SevenNet-l3i5 (machine-learned potential) run on V6WMo (P4/mmm) finished: volume = 14.0 Å³/atom
vdW-DF3-opt2 run on ordered P₂Se₀.₂₅S₀.₇₅ (Cm, No. 8) finished: hole mass (harmonic mean over directions) = 0.267 m_e, energy of mixing from P2Se and P2S in the P21/m structure = 0.140 meV/atom
PBEsol run on Cr₃Mo₃Sn₂ (R3̄, No. 148) (remark: without LO-TO splitting) finished: highest zone-center phonon = 284 cm-1
HSE06 run on LiTiBr₄ (P2/m, No. 10) finished: theoretical band gap = 2.80 eV
HSE06 run on K2NiVS4 (Fddd) finished: sizes of the largest moments within atomic spheres (Ni) = 0.92 μB, sizes of the largest moments within atomic spheres (V) = 0.17 μB
r2SCAN run on layered perovskite K₂SrTa₂O₇ finished: volume = 14.4 Å³/atom [lab value: volume 14.42 Å³/atom (diffraction)]
DD-r2SCANH with spin-orbit coupling run on CsGe₃As₃ (Pnma, No. 62) finished: excess of the least direct gap over the band gap by DD-r2SCANH = 0.04 eV
r2SCAN shifted to the HSE06 gap run on Al3RhS6 (R-3) finished: refractive index at 589 nm (across c) = 3.25, refractive index at 589 nm (along c) = 3.77
LDA run on InPS (P2₁/m, No. 11) finished: density of states within about 0.4 eV of the Fermi level = 0.138 states/eV per atom
TM run on Hf2CSe (R3m) finished: formation energy = -1.28 eV/atom
r2SCAN run on RbPb (I4₁/acd, No. 142) finished: energy above hull = 0.0 meV/atom, cohesive energy = 2.15 eV/atom, density = 5.49 g/cm³, formation energy with spin-orbit coupling = -0.389 eV/atom
HSE06 run on CuZn₂GaS₄ (I4̄, No. 82) finished: theoretical least direct gap = 2.46 eV, theoretical band gap with spin-orbit coupling = 2.46 eV, density = 4.19 g/cm³, energy above competing phases = 5 meV/atom
r2SCAN+U run on CaAg₂CoF₆ (P2₁/c, No. 14) finished: gap slope with pressure = 1.7 meV/GPa, theoretical gap slope with log volume = -0.14 eV, theoretical least direct gap slope with log volume = -0.25 eV, log moment slope with log volume = -0.01, hydrostatic bulk modulus = 82.7 GPa
r2SCAN run on Ca₃ScGa₄ (P4/mmm, No. 123) finished: unscreened plasma energy of free electrons = 4.93 eV, least unscreened plasma energy over polarisations = 3.89 eV, lowest plasmon = 12.70 eV, plasmonic quality −ε1/ε2 at 633 nm = 0.27, sunlight absorbed by an opaque piece = 36 %, daylight through a 10 nm film = 27 %
Boltzmann equation in the hybrid HSE06, with Hg's mass set to 65.4 run on HgZn2Se3 (Cc), temperature: 300, mass of: Hg, mass: 65.4 finished: mean lattice thermal conductivity at 300 K by the Boltzmann equation in HSE06, with one element's mass changed = 4.63 W/(m K), lattice thermal conductivity in its best direction at 300 K by the Boltzmann equation in HSE06, with one element's mass changed = 4.86 W/(m K), lattice thermal conductivity in its worst direction at 300 K by the Boltzmann equation in HSE06, with one element's mass changed = 4.38 W/(m K), ratio of the best direction's lattice thermal conductivity to the worst's at 300 K by the Boltzmann equation in HSE06, with one element's mass changed = 1.11, mean lattice thermal conductivity with one isotope of each element at 300 K by the Boltzmann equation in HSE06, with one element's mass changed = 4.69 W/(m K), mean width of the phonons, as a share of their frequency, at 300 K by the Boltzmann equation in HSE06, with one element's mass changed = 2.00 %
r2SCAN+SOC run on YbGa₂ (P6₃/mmc, No. 194), electrons (remark: The undoped crystal's own electrons and holes change the coefficient by 10 μV/K or more up to 10²¹ per cm³ at 300 K, up to 10²¹ at 600 K and up to 10²¹ at 900 K, and the second set's often at heavier doping and lower temperature too. Those values hang on the overlap, and on giving electrons and holes the same relaxation time. r2SCAN can close a real gap) finished: Seebeck coefficient at 900 K (doping 1e+18 per cm³) = -72 μV/K, Seebeck coefficient at 900 K (doping 1e+19 per cm³) = -72 μV/K, Seebeck coefficient at 900 K (doping 1e+20 per cm³) = -71 μV/K, Seebeck coefficient at 900 K (doping 1e+21 per cm³) = -66 μV/K
r2SCAN+rVV10 run on Eu₃InP₃ (Pnma, No. 62) finished: plasma frequency = 0.62 eV, rms Fermi velocity = 1.42 ×10⁵ m/s, resistivity times mean free path = 221 ×10⁻¹⁶ Ω m², lowest plasma frequency = 0.42 eV, highest plasma frequency = 0.89 eV, resistivity times mean free path along best axis = 121 ×10⁻¹⁶ Ω m²
BLYP run on wurtzite CdSe (P6₃mc, No. 186) finished: bulk modulus = 38 GPa [lab value: bulk modulus 53 GPa]
r2SCAN+rVV10 run on In3Sn4Te8 (C2/m) finished: formation energy = -0.30 eV/atom
r2SCAN run on NiRh₄Ir (C2/c, No. 15) finished: sizes of spin moments (with spin-orbit coupling, Ni) = 0.89 μB, sizes of spin moments (with spin-orbit coupling, Ir) = 0.17 μB, net spin moment (with spin-orbit coupling) = 2.33 μB per formula unit
PBEsol run on NaRhS₂ (P3̄m1, No. 164) finished: elastic Debye temperature = 368.2 K
r2SCAN+rVV10 run on K₂NaScAs₂ (Ibam, No. 72) finished: electron mass (along c) = 1.2 m_e, electron mass (along b) = 1.6 m_e, electron mass (along a) = 2.3 m_e
r2SCAN with HSE06 band edges run on ordered Zr₀.₅Ti₀.₅O₂ (P2/c, No. 13), Oᵢ center, in the growth that favours it most (remark: further charges may be stable) finished: formation energy with Fermi level in mid gap = 2.87 eV
BEEF-vdW run on ordered PuIn₀.₅Ga₀.₅ (P4/mmm, No. 123) finished: formation energy = -0.38 eV/atom